AlB4Sb3P2 (Fmm2) by rev-vdW-DF2 => average volume per atom 20 A^3/atom
HfTa$_2$Pt$_2$S$_{10}$ (C2/m), +1.5% biaxial strain in the (100) plane, other dimensions held by r2SCAN+D3(BJ) => lowest optical phonon frequency at Γ (imaginary shown as negative) 43.67 1/cm
ErIrGe (Pnma) by r²SCAN => mean atoms-in-molecules (AIM) basin volume for Er 14.8 Å^3, mean atoms-in-molecules (AIM) basin volume for Ir 23.3 Å^3, mean atoms-in-molecules (AIM) basin volume for Ge 16.5 Å^3
Bi$_2$O$_3$ (10$\bar{1}$) grown on Si (100) by r2SCAN+rVV10 => work of separation per unit area 1.40 J/m^2, shortest nearest-neighbour distance across the interface 1.64 Å, interfacial dipole energy -1.53 eV
MgCo$_2$NiC (P4/mmm) by r²SCAN => free-carrier plasma frequency 1.48 eV, square root of the mean-square Fermi velocity 2.36 ×10⁵ m/s, ρλ 79.3 ×10⁻¹⁶ Ω m², minimum plasma frequency 1.44 eV, maximum Drude plasma frequency 1.50 eV, product of resistivity and electron mean free path along the most favourable axis 66.6 ×10⁻¹⁶ Ω m²
Ni$_2$IrZn (Cmmm) by r²SCAN => free-carrier plasma energy without interband screening 4.85 eV, minimum unscreened plasma energy over polarizations 4.15 eV, lowest-energy plasmon 15.71 eV, Q$_{LSP}$ (−ε′/ε″) at 633 nm 0.58, solar-weighted absorptance of an optically thick sample 31 %, fraction of daylight transmitted by a 10-nm-thick film 22 %
Mg$_2$CuSn (P2$_1$/m) by r²SCAN => absorption cross section per unit volume of a small sphere in water from 400 to 700 nm 11 μm²/μm³, absorption cross section per unit volume of a small sphere in water from 700 to 1350 nm 4.3 μm²/μm³
ScPt$_6$In (P4/mmm), germanium substituting for indium, 1 in 4 by PBEsol => DOS within ~0.4 eV of E$_F$ 0.571 states/eV per atom
La$_2$Cu$_4$Ge$_3$Si (P$\bar{4}$m2) by r²SCAN => free-carrier plasma frequency 4.24 eV, square root of the mean-square Fermi velocity 6.09 ×10⁵ m/s, ρλ 17.7 ×10⁻¹⁶ Ω m², minimum plasma frequency 3.77 eV, maximum Drude plasma frequency 4.46 eV, product of resistivity and electron mean free path along the most favourable axis 15.7 ×10⁻¹⁶ Ω m²
La$_2$Nb$_2$O$_5$Se$_2$ (I4/mmm) by r²SCAN => free-carrier plasma frequency 2.51 eV, square root of the mean-square Fermi velocity 4.80 ×10⁵ m/s, ρλ 38.0 ×10⁻¹⁶ Ω m², minimum plasma frequency 0.20 eV, maximum Drude plasma frequency 3.07 eV, product of resistivity and electron mean free path along the most favourable axis 25.4 ×10⁻¹⁶ Ω m²
KAlH$_4$P$_4$O$_{14}$ (P$\bar{1}$) by r2SCAN+rVV10 => bulk modulus 44 GPa
K$_2$LiGaSb$_2$ (Ibam) by r2SCAN+rVV10 shifted to the HSE06 gap => real part of the refractive index for E ∥ a at 589 nm 3.55, index of refraction for b-polarized light (589 nm) 3.20, c-axis refractive index at 589 nm 3.92
Mg$_4$Li$_3$Ge (R$\bar{3}$m) by rMS-RPBEl => average volume per atom 20 A^3/atom
Al (111) on top of Ca$_3$VN$_3$ (010) by r2SCAN+rVV10 with HSE06 band edges (remark: this method failed a lab check: a barrier's change between two metals on one substrate) => Φ$_{Bn}$ 0.559 eV, Φ$_{Bp}$ 1.35 eV
CrB2 (R-3m) by LDA (remark: doubtful: it includes the strain energy of another functional's geometry) => E$_f$ -0.5 eV/atom [lab value: CrB2 (P6/mmm): formation enthalpy -130 kJ/mol (298 K)]
NaAgIn$_2$Se$_4$ (Aem2) by PBEsol => average volume per atom 29 A^3/atom
Na4NiCo3O8 (R-3m) by r2SCAN+U => saturation magnetization 0.077 T, DOS spin polarization at E$_F$ 100 %
Ba2H3I (P-3m1), at 300 K by r²SCAN => frequency below which phonons contribute 50% of κ$_L$ in 100 nm grains 53 1/cm, frequency below which phonons contribute 90% of κ$_L$ in 100 nm grains 88 1/cm
Ru$_2$IrGa$_3$ (P4/mmm) by r²SCAN => Fermi-level density of states g(E$_F$) in the presence of SOC 0.60 per eV per atom
SrZr(PO4)2 (P-1) by r²SCAN => square root of the per-axis mean-square displacement (MSD) of Sr at 0 K 0.044 Å, square root of the per-axis mean-square displacement (MSD) of Zr at 0 K 0.033 Å, square root of the per-axis mean-square displacement (MSD) of P at 0 K 0.040 Å, square root of the per-axis mean-square displacement (MSD) of O at 0 K 0.059 Å
Cs$_2$LiTlBi$_2$ (Ibam) by r2SCAN+rVV10 => mean atoms-in-molecules (AIM) basin volume for Cs 42.9 Å^3, mean atoms-in-molecules (AIM) basin volume for Li 4.7 Å^3, mean atoms-in-molecules (AIM) basin volume for Tl 30.3 Å^3, mean atoms-in-molecules (AIM) basin volume for Bi 55.8 Å^3
CsRbWO4 (I-4), on the lattice of CsRbOsO4 by HSE06 => calculated band-gap energy 5.9 eV
KLaPdO$_3$ (C2/m), free holes by r2SCAN with spin–orbit coupling (remark: The undoped crystal's own electrons and holes change the coefficient by 10 μV/K or more up to 10¹⁹ per cm³ at 600 K and up to 10²⁰ at 900 K, and the second set's often at heavier doping and lower temperature too. Those values, of which some even have their sign reversed, hang on the gap, and on giving electrons and holes the same relaxation time. r2SCAN usually makes a gap too narrow. HSE06 gives these bands a gap of 2.19 eV) => maximum S²σ/τ at 300 K 13 ×10¹⁰ W/(m K² s), maximum S²σ/τ at 600 K 26 ×10¹⁰ W/(m K² s), maximum S²σ/τ at 900 K 34 ×10¹⁰ W/(m K² s)
MgCaBaSb2 (Cmc21, no. 36), valence-band holes by r2SCAN with spin–orbit coupling (remark: The undoped crystal's own electrons and holes change the coefficient by 10 μV/K or more up to 10¹⁸ per cm³ at 600 K and up to 10¹⁹ at 900 K, and the second set's often at heavier doping and lower temperature too. Those values hang on the gap, and on giving electrons and holes the same relaxation time. r2SCAN usually makes a gap too narrow. HSE06 gives these bands a gap of 0.63 eV) => Seebeck coefficient at 300 K and a carrier concentration of 1e+18 cm⁻³ 364 μV/K, Seebeck coefficient at 300 K and a carrier concentration of 1e+19 cm⁻³ 178 μV/K, Seebeck coefficient at 300 K and a carrier concentration of 1e+20 cm⁻³ 58 μV/K, Seebeck coefficient at 300 K and a carrier concentration of 1e+21 cm⁻³ 23 μV/K
In$_2$Bi$_2$Te$_5$ (P$\bar{3}$m1) by HSE06+D3(BJ) => calculated band-gap energy 0.0 eV
C4H10N4O2 (P-1), at 1 GPa by HSE06+D3 (remark: doubtful: the cells may differ in a second way, such as a distortion that only some of them made, so their differences needn't come from the stated change) => calculated minimum direct band gap 6.495 eV, hole effective mass (harmonic mean over directions) 7.274 mₑ
SbSiTe3 (R-3), for T = 300 K by r2SCAN+rVV10 => a-axis lattice thermal conductivity 2.6 W m-1 K-1, κ$_{ph}$ ∥ b 2.6 W m-1 K-1, κ$_{ph}$ ∥ c 0.74 W m-1 K-1 [lab value: thermal conductivity 1 W/(m K) (polycrystal, 310 K, less the electrons' part)]
IGZO (R3m), tantalum substituting for indium, in the growth that favours it most by r2SCAN with HSE06 band edges (remark: further charges may be stable) => formation energy for E$_F$ in the middle of the band gap -1.40 eV
TiTaSbO$_6$ (P$\bar{1}$) by r²SCAN => strongest infrared line wavenumber 659 1/cm, infrared intensity I$_{IR}$ of the strongest IR-active phonon 1729 km/mol, combined IR intensity of all vibrational modes 15600 km/mol, highest polar LO phonon frequency 897 1/cm
Er$_3$NiAl$_3$Ge$_2$ (P$\bar{6}$2m) by r²SCAN => pressure coefficient of the highest-frequency mode 5.0 cm-1/GPa, Grüneisen parameter of the highest-frequency mode 1.41, lowest Grüneisen parameter among modes from 50 cm-1 upward 1.3, B 98 GPa
Rh$_2$CoSn (I4/mmm) by r²SCAN => Fermi-level density of states g(E$_F$) in the presence of SOC 0.33 per eV per atom
Zr$_5$Zn (P$\bar{6}$2m), +1.5% shear strain between [1-100] and [11-20] by PBEsol => lowest optical phonon frequency at Γ (imaginary shown as negative) 66.55 1/cm